orthorhombic Sr2CuGeSi2 in Fmmm, orthorhombic by DFT-r2SCAN -> calculated band gap 0.00 eV
trigonal Pb2SeTe in P-3m1, trigonal by DFT (LDA) -> calculated band gap 0.76 eV; vs measured: PbSe0.5Te0.5 (alloy, Fm-3m): band gap = 0.3 eV (300 K, optical gap)
hexagonal Zn2Mo3O8 in P6_3mc, hexagonal by HSE06+D3 -> calculated band gap 3.00 eV; vs measured: band gap = 1.75 eV (polar hexagonal A2Mo3O8 (kamiokite type), single crystal, optical transmittance)
monoclinic C2H6Hg2O6Se2 in C2/c, monoclinic, P = 6 GPa by r2SCAN+D4 -> calculated band gap 2.45 eV
orthorhombic C5H5CuN3O5 in Pnma, orthorhombic by r2SCAN+rVV10 -> calculated band gap 1.65 eV
tetragonal Ag2HgSiSe4 in I-42m, tetragonal by an optimally tuned hybrid with spin-orbit coupling -> calculated band gap 1.13 eV
tetragonal germanium disulfide in P4_2/nmc, tetragonal by DFT-HSE06 -> calculated band gap 2.27 eV; vs measured: GeS2 (phase not stated): band gap = 3.4 eV
rhombohedral platinum disulfide in R-3m, rhombohedral, (0001)-plane biaxial strain: -3.6%, cell clamped out of plane by GW (G₀W₀@PBE) -> calculated band gap 0.93 eV; vs measured: unstrained PtS2 (P-3m1): band gap = 0.95 eV (layer-type structure)
hexagonal Ta2MoTe6 in P-6m2, hexagonal by r2SCAN+rVV10 -> calculated band gap 0.00 eV
Cu3AsS4 in Pmn21 by DFT-HSE06 -> calculated band gap 0.84 eV; vs measured: band gap = 1.28 eV (enargite)
monoclinic Mg3Zn2O5 in C2/m, monoclinic by r2SCAN+D4 -> calculated band gap 3.33 eV
rhombohedral NaInSe2 in R-3m, rhombohedral by HSE06@PBE -> calculated band gap 1.78 eV
HfZrS6 in Pm by DFT-HSE06 -> calculated band gap 1.97 eV
triclinic KRhHCl6 in P1, triclinic by DFT-HSE06 -> calculated band gap 1.25 eV
rhombohedral InGaMgO4 in R3m, rhombohedral, biaxial ε_∥ = +1.6%, (0001) plane by PBEsol0 -> calculated band gap 4.18 eV
orthorhombic Pt3HgCd2 in Cmcm, orthorhombic by DFT-HSE06 -> calculated band gap 0.00 eV
orthorhombic Cs4TaIn5P8 in I222, orthorhombic by DFT-HSE06 -> calculated band gap 1.88 eV
LaAu4Al8Ge in I4/mmm by DFT-r2SCAN -> calculated band gap 0.00 eV
orthorhombic FeSeS in Pmn2_1, orthorhombic by DFT-HSE06 -> calculated band gap 1.87 eV
AgGaO2 in I-42d by DFT-HSE06 -> calculated band gap 1.61 eV; vs measured: AgGaO2 (R-3m): optical gap = 2.38 eV (optical onset)
Fe5Ir in P4/mmm by PBEsol+SOC -> calculated band gap 0.00 eV
orthorhombic Y3NiZn3 in Imm2, orthorhombic by DFT-r2SCAN -> calculated band gap 0.00 eV
rhombohedral NaAc2US6 in R3, rhombohedral by r2SCAN+rVV10 -> calculated band gap 1.50 eV
monoclinic Au2Co2TeO6 in C2/m, monoclinic, biaxial ε_∥ = +4.5%, (010) plane by DFT-HSE06 -> calculated band gap 1.05 eV
trigonal HfZr3Se6Te2 in P3m1, trigonal, P = 1.5 GPa by HSE06+D3(BJ) -> calculated band gap 0.00 eV
monoclinic CsK2Cr3Te6 in C2/m, monoclinic, spin-unpolarized by optPBE-vdW -> calculated band gap 0.00 eV
tetragonal Cu9Ag in P4/mmm, tetragonal by DFT-r2SCAN -> calculated band gap 0.00 eV
MgV6O5F19 in P1 by DFT-HSE06 -> calculated band gap 2.73 eV
rhombohedral Cu9Au5 in R-3m, rhombohedral by DFT-r2SCAN -> calculated band gap 0.00 eV
orthorhombic Zn2Hf2BiSb in Imma, orthorhombic by DFT-HSE06 -> calculated band gap 0.00 eV
zincblende beryllium telluride, using the r²SCAN-relaxed structure by DFT-HSE06 -> calculated band gap 2.69 eV; vs measured: band gap = 2.7 eV (zincblende)
orthorhombic SrCaMg4Si2Sn2 in Amm2, orthorhombic by DFT-HSE06 -> calculated band gap 0.00 eV